Li3BaHoO4 in Pc, monoclinic by r2SCAN → formation energy from the elements -2.64 eV atom⁻¹
Sr5Bi3O in I4/mcm, tetragonal by r²SCAN+rVV10 → formation energy from the elements -1.56 eV atom⁻¹
Sc5CoPd4 in P4/mmm by r2SCAN → formation energy from the elements -0.79 eV atom⁻¹
MgAlBO4 in Pnma, orthorhombic by r2SCAN → formation energy from the elements -3.03 eV atom⁻¹
Ti5InGa2 in I4/mcm, tetragonal by r2SCAN → formation energy from the elements -0.35 eV atom⁻¹
TiV2SiC4 in Pmm2 by AM05 → formation energy from the elements 0.09 eV atom⁻¹
NbHTe2 in R3m, rhombohedral by r²SCAN+rVV10 → formation energy from the elements -0.56 eV atom⁻¹
PtNiB2 in Pmn21 by PET-OMat-S (machine-learned potential) → formation energy from the elements -0.07 eV atom⁻¹
Nb2S3 in C2/m, monoclinic by r2SCAN → formation energy from the elements -1.27 eV atom⁻¹
BaSrSn2 in Cmcm, orthorhombic by r2SCAN → formation energy from the elements -0.80 eV atom⁻¹
La2YAu in P4mm by r2SCAN → formation energy from the elements -0.45 eV atom⁻¹
Sc2Ru3Si in P63/mmc by r2SCAN → formation energy from the elements -0.62 eV atom⁻¹
Li4VBr6F in Cm, monoclinic by r²SCAN+U+rVV10 → formation energy from the elements -1.69 eV atom⁻¹
Na3LiS4 in Amm2, orthorhombic by LDA (remark: doubtful: it includes the strain energy of another functional's geometry) → formation energy from the elements -0.84 eV atom⁻¹
Sc3Co2Ga in P4/mmm, spins ferromagnetic by BEEF-vdW → formation energy from the elements -0.46 eV atom⁻¹
C15 ZrZn2 in Fd-3m by PBE0 → formation energy from the elements -0.33 eV atom⁻¹ [experiment: formation enthalpy = -148 kJ/mol (298 K)]
K2TiTe2S in C2/c, monoclinic by r²SCAN+rVV10 → formation energy from the elements -1.23 eV atom⁻¹
Sr2TlIO6 in R3, rhombohedral by r2SCAN → formation energy from the elements -1.70 eV atom⁻¹
Sc2Pt2Al in Immm, orthorhombic by HSE06 → formation energy from the elements -1.29 eV atom⁻¹
Ba3Sc2O6 in I4/mmm, tetragonal by HSE06 → formation energy from the elements -3.15 eV atom⁻¹
LaFeGe in I41md, tetragonal by PET-OMat-S (machine-learned potential) (remark: not the ground state) → formation energy from the elements -0.39 eV atom⁻¹
C17H18N2O in P-1 by r²SCAN+rVV10 → formation energy from the elements -0.08 eV atom⁻¹
Cu2Sb-type Mn2Sb by PBEsol → formation energy from the elements 0.11 eV atom⁻¹ [experiment: formation enthalpy = -27.6 kJ/mol (powder, 298 K, high-temperature direct synthesis calorimetry)]
DyCo4B in P6/mmm, hexagonal by r2SCAN → formation energy from the elements -0.22 eV atom⁻¹